Within DFT (r2SCAN), MgFe$_2$Ni$_3$Sb$_3$ (Imm2, No. 44) is found to have a bulk modulus of 110 GPa.

CaCu$_5$Si$_2$ (Immm, No. 71) was studied in DFT (r2SCAN), where its bulk modulus equals 103 GPa.

Mg$_6$MnCrO$_8$ (P4/mmm, No. 123) was studied in r2SCAN+U, where its bulk modulus equals 166 GPa.

SrBi2O6 (P-31m) was studied in DFT (r2SCAN), where its bulk modulus equals 83 GPa.

Within DFT (r2SCAN), ZrTiZn$_2$ (P4/mmm, No. 123) is found to have a bulk modulus of 119 GPa.

MgZnS$_2$ (I$\bar{4}$2d, No. 122) was studied in r2SCAN+rVV10, where its bulk modulus equals 70 GPa.

Within DFT (r2SCAN), Mg$_{16}$Al$_{13}$ (I$\bar{4}$3m, No. 217) is found to have a bulk modulus of 54 GPa.

Within DFT (r2SCAN), Y$_5$Ge$_3$ (P6$_3$/mcm, No. 193) is found to have a bulk modulus of 74 GPa.

Within r2SCAN+rVV10, Li$_2$ReCl$_6$ (R$\bar{3}$, No. 148) is found to have a bulk modulus of 19 GPa.

Within DFT (r2SCAN), Ti$_2$Ni$_9$Ge (P4/mmm, No. 123) is found to have a bulk modulus of 214 GPa.

PdSn$_2$O$_6$ (P4$_2$/mnm, No. 136) was studied in DFT (r2SCAN), where its bulk modulus equals 213 GPa.

BaAg$_2$HfSeS$_3$ (P1, No. 1) was studied in PET-OMat-S+D3(BJ) (machine-learned potential), where its bulk modulus equals 38 GPa.

Within r2SCAN+rVV10, alpha-AlF$_3$ (R$\bar{3}$c, No. 167) is found to have a bulk modulus of 53 GPa. Measurements on it find a bulk modulus of 53.06 GPa (powder, 295 K, diamond-anvil X-ray diffraction).

ScRu3Ga2 (P-3m1) was studied in DFT (r2SCAN), where its bulk modulus equals 198 GPa.

Within DFT (r2SCAN), Yb4Ru7Sb6 (Im-3m) is found to have a bulk modulus of 136 GPa.

Within hybrid DFT (HSE06), VGe2 (I4/mmm) is found to have a bulk modulus of 155 GPa.

Within r2SCAN+U, Cr$_2$ZrTaO$_8$ (Cmmm, No. 65) is found to have a bulk modulus of 227 GPa.

Zr$_2$TiS$_3$Cl$_3$ (P2/c, No. 13) was studied in r2SCAN+rVV10, where its bulk modulus equals 38 GPa.

Within DFT (r2SCAN), Ca$_4$Pd$_2$AgAu (R$\bar{3}$m, No. 166) is found to have a bulk modulus of 53 GPa.

Ti4Nb3Al (P4/mmm) was studied in DFT (r2SCAN), where its bulk modulus equals 120 GPa.

Within DFT (PBEsol), HfZr$_2$N$_3$ (P$\bar{3}$m1, No. 164) is found to have a bulk modulus of 274 GPa.

Mg3PbH2 (Cmcm) was studied in DFT (PBEsol), where its bulk modulus equals 47 GPa.

Cs$_3$OCl (Pm$\bar{3}$m, No. 221) was studied in DFT (r2SCAN), where its bulk modulus equals 17 GPa.

NbFeNiIr (Pmmm, No. 47) was studied in DFT (r2SCAN), where its bulk modulus equals 232 GPa.

Ca$_6$Ni$_5$O$_{15}$ (P2$_1$, No. 4) was studied in r2SCAN+U, where its bulk modulus equals 116 GPa.

Ti$_2$TaO$_2$N (C2/m, No. 12) was studied in DFT (r2SCAN), where its bulk modulus equals 231 GPa.

Hf$_4$Mo$_3$ (R$\bar{3}$m, No. 166) (cell parameters taken from Nb$_4$Mo$_3$) was studied in DFT (PBEsol), where its bulk modulus equals 228 GPa.

Within r2SCAN+U, HfVBr$_6$ (P$\bar{3}$1m, No. 162) is found to have a bulk modulus of 8 GPa.

Ba$_2$SrSi$_6$O$_{12}$N$_2$ (P$\bar{3}$, No. 147) was studied in DFT (r2SCAN), where its bulk modulus equals 81 GPa.

LaNiC$_2$ (Cc, No. 9) was studied in DFT (r2SCAN), where its bulk modulus equals 142 GPa.

La$_4$PdCu$_3$ (Pmm2, No. 25) was studied in DFT (PBEsol), where its bulk modulus equals 54 GPa.

AuInTe$_2$ (I$\bar{4}$2m, No. 121) was studied in r2SCAN+rVV10, where its bulk modulus equals 23 GPa.